Simulation summary

When Co4Ga (space group R-3m) is calculated with r²SCAN, the crystallographic density D_x is 8.90 g cm⁻³, the formation energy with respect to competing phases is 14 meV per atom, the cohesive energy is 4.41 eV atom⁻¹ and the density of states at the Fermi level is 0.85 per eV per atom.
We ran r²SCAN on MgNpTiO6 (space group P4_2nm) and found that its crystallographic density D_x is 6.37 g cm⁻³ and its cohesive energy is 6.20 eV atom⁻¹.
We ran r²SCAN+U on HfMoO4 (space group C2/m) and found that its crystallographic density D_x is 7.72 g cm⁻³ and its formation energy with respect to competing phases is 56 meV per atom.
We ran r²SCAN on Ba8Mn4Ta2Sb2O23 (space group I-4m2) and found that its crystallographic density D_x is 6.99 g cm⁻³, its cohesive energy is 5.67 eV atom⁻¹ and its density of states at the Fermi level is 0.063 per eV per atom.
We ran r²SCAN on WNi3Pt4 (space group I4/mmm) and found that its crystallographic density D_x is 17.3 g cm⁻³.
When BiTa3S6 (space group P6322) is calculated with r²SCAN, the crystallographic density D_x is 7.55 g cm⁻³, the cohesive energy is 5.47 eV atom⁻¹ and the density of states at the Fermi level is 0.031 per eV per atom.
When KRuF6 (potassium hexafluororuthenate(V)) (space group R-3) is calculated with r²SCAN (remark: doubtful), the crystallographic density D_x is 2.569 g cm⁻³, the unit cell dimension a is 6.046 angstrom, the cell length c is 15.57 angstrom and the K-site bond length averaged over the 6 nearest neighbours is 2.641 angstrom. When KRuF6 (R-3) is measured, a = 7.46 Å (powder X-ray diffraction).
When TiNbAlB6 (space group P-6m2) is calculated with r²SCAN, the crystallographic density D_x is 4.95 g cm⁻³, the formation energy with respect to competing phases is 31 meV per atom, the cohesive energy is 6.37 eV atom⁻¹ and the density of states at the Fermi level is 0.17 per eV per atom.